| Formula | Symmetry | Case | Method | Result | experiment |
|---|---|---|---|---|---|
| CoAlBO4 | I-4 | double counting: following, kelvin: 600 | PBEsol+DMFT at 600 K | percentage of magnetic-ion-derived states at the poorer edge of the DMFT gap E_g, reported as 0 if E_g is zero or set by a wide band 90 %; mean long-time local moment on cobalt in dynamical mean-field theory 2.9 Bohr magnetons | - |
| calcium chloride iodide | C2/m | - | r²SCAN+rVV10 | calculated density 3.28 g/cm³; E_hull (compound itself excluded from the hull) 21 meV/atom; E_coh per atom 3.97 eV atom⁻¹ | - |
| YSeS | P4/nmm | - | vdW-DF3-opt2 | magnetic moment 0.00 μB/atom | - |
| Ti4Au4N3 | R-3m | - | r2SCAN meta-GGA | V/N 13.1 A^3/atom | - |
| MoWC | Pmn21 | - | PET-OMAD-S (machine-learned potential) | incompressibility 305 GPa | - |
| BaCu2Se2 | I4/mmm | - | PET-OMAD-S (machine-learned potential) | formation energy -0.88 eV atom⁻¹ | - |
| copper aluminum ditelluride | I-42d | - | DD-r²SCANH with spin-orbit coupling | calculated band gap 2.16 eV | band gap 2.18 eV (single crystal, 80 K, absorption edge from transmission and reflection) |
| YAlN2 | P3m1 | -3% biaxial strain in the (0001) plane | DFT-LDA | V/N 13.3 A^3/atom | - |
| beta-MnO2 | P42/mnm | +2% uniaxial strain along [001], other dimensions held | DFT (PBEsol) | density of states within about 0.2 eV of the Fermi energy 0.228 states/eV per atom; largest local spin magnetic moment μ_spin 2.476 Bohr magnetons; strain energy per atom 4.580 meV/atom; tension-positive uniaxial stress 8.747 GPa | unstrained MnO2 (rutile, P42/mnm): ordered moment 2.34 μB (for Mn, neutron scattering) |
| fcc lead | - | at 1 GPa | DFT (PBE) | calculated band gap 0.00 eV | Pb (Fm-3m) at ambient pressure: band gap 0 eV (a metal, no gap) |
| Si6B2As4O21 | P3 | - | r2SCAN meta-GGA | high-frequency dielectric constant ε_∞ (r2SCAN) 2.68 | - |
| Cm3BO6 | Cmc21 | - | HSE06 hybrid DFT | calculated direct band gap 4.81 eV | - |
| Al2BSb3 | I-4m2 | - | HSE06@PBE | calculated band gap 0.69 eV | - |
| CaAl4 | I4/mmm | - | PBEsol with the coupling to phonons | Sommerfeld coefficient 5.86 mJ/(mol K²) | - |
| B2 MgY | - | +1.6% uniaxial strain along [110] | MEAM (force field) | V/N 26.8 A^3/atom | unstrained MgY (Pm-3m): volume 27.65 Å³/atom (diffraction) |
| TaW3 | Cmmm | - | DFT (PBEsol) | density of states within about 0.2 eV of the Fermi energy 0.374 states/eV per atom; mean Fermi speed 7.498 10⁵ m/s; shear modulus (VRH average) 131.5 GPa; E_Hill 343.0 GPa; ħω_p (directional average) 6.720 eV; orientation-averaged ρλ product 10.07 10⁻¹⁶ Ω m² | - |
| Ba2La3Ac3In8 | Pm-3m | - | r²SCAN+rVV10 | V/N 33.4 A^3/atom | - |
| Ni5O6 | C2/m | - | r2SCAN meta-GGA | site magnetic moment (max.) 1.56 Bohr magnetons; net magnetization 0.00 T; energy of the lowest non-ferromagnetic order relative to the ferromagnetic state -89 meV per magnetic atom | - |
| BaSrO2 | P4/mmm | (110) surface, 8.2 Å film | PBE+rVV10L | calculated band gap 1.74 eV | - |
| NaPd2H2 | I4/mmm | - | r2SCAN meta-GGA | calculated density 5.87 g/cm³; density of states at the Fermi level 0.172 per eV per atom | - |
| RuPd2 | P4/nmm | - | DFT (PBE) | calculated density 11.75 g/cm³; E_hull (compound itself excluded from the hull) 29 meV/atom; E_coh per atom 4.70 eV atom⁻¹; density of states at the Fermi level 1.13 per eV per atom | - |
| TiWRuIr | P4mm | on the lattice of TiWRuCu | r2SCAN meta-GGA | mean distance to the closest neighbouring atom 2.530 Å; mean Ir-site bond distance (CN = 14) 2.841 Å | - |
| CaAl2ThO6 | R32 | - | r2SCAN meta-GGA | calculated density 6.71 g/cm³; E_hull (compound itself excluded from the hull) 32 meV/atom; E_coh per atom 6.78 eV atom⁻¹ | - |
| cadmium phosphorus triselenide | R-3 | - | r²SCAN+D4 | calculated density 5.04 g/cm³; E_hull (compound itself excluded from the hull) -84 meV/atom | density 5.03 g/cm³ (rhombohedral, experimental density) |